We ran r²SCAN on AuSn2As2 (R-3m) and found that its mean atomic volume is 24.4 Å3/atom.

We ran r²SCAN+rVV10 on Ba4SbSe2 (Cmmm) and found that its mean atomic volume is 43.4 Å3/atom.

We ran r²SCAN on the LaLuO3(02-21) surface (R3c) and found that its surface energy γ is 1.38 J m⁻².

When BaSr4CaO6 (Pmmm) is calculated with HSE, the mean atomic volume is 17.3 Å3/atom.

We ran GGA-PBEsol on GeTiO4 (P-421m) and found that its mean high-frequency relative permittivity is 6.204 and its mean long-wavelength refractive index is 2.491.

When unstrained C (P63/mmc) is measured, the volume is 8.82 Å³/atom (diffraction). We ran rev-vdW-DF2 on graphite (C) (P63/mmc) ((0001) in-plane biaxial strain of +1.5%) and found that its mean atomic volume is 9.0 Å3/atom.

When ReTeS (F-43m) is calculated with vdW-DF3-opt2, the mass per unit volume is 8.96 g/cm^3.

We ran DFT-LDA on α-NaFeO2-type KBiS2 (remark: doubtful) and found that its direction-averaged hole mass mh (harmonic mean) is 1.615 mₑ.

We ran optB86b-vdW on BiSbBr4Cl2 (C2) and found that its mass per unit volume is 4.49 g/cm^3 and its energy relative to competing phases is 18 meV/atom.

When YPS4 (I-4) (in the InPS4 lattice) is calculated with HSE06@PBE, the calculated lowest direct band-gap energy E_dir is 3.596 eV.

We ran r²SCAN on MgZn3Ti2O8 (C2/m) and found that its mean atomic volume is 10.7 Å3/atom.

When the (110) surface of MnPtSb (F-43m) is calculated with RPBE, the ΔE_H (RPBE) is -0.10 eV, the CO adsorption energy using the revised PBE functional of Hammer, Hansen and Nørskov is -0.71 eV and the E_ads(H) − E_ads(CO) (RPBE) is 0.61 eV.

When CoGe (P6/mmm) is calculated with r²SCAN, the formation energy per atom is -0.06 eV per atom.

When As (R-3m) is measured, the cohesive energy is 69 kcal/mol (heat of sublimation). When As (grey, R-3m) is measured, the density is 5.73 g/cm³ (293 K). We ran r²SCAN+rVV10 on As (P-3m1) and found that its mass per unit volume is 4.95 g/cm^3, its energy relative to competing phases is 106 meV/atom, its cohesive energy is 2.96 eV per atom and its N(EF) is 0.41 per eV per atom.

We ran HSEsol on the RbSbF6(11-20) surface (R-3) (film 15.5 angstroms in thickness) and found that its E_vac − E_CBM is 3.97 eV.

We ran r²SCAN on WC-type ZrS (P-6m2) and found that its electronic density of states near the Fermi level (within about 0.2 eV) is 0.082 states/eV per atom.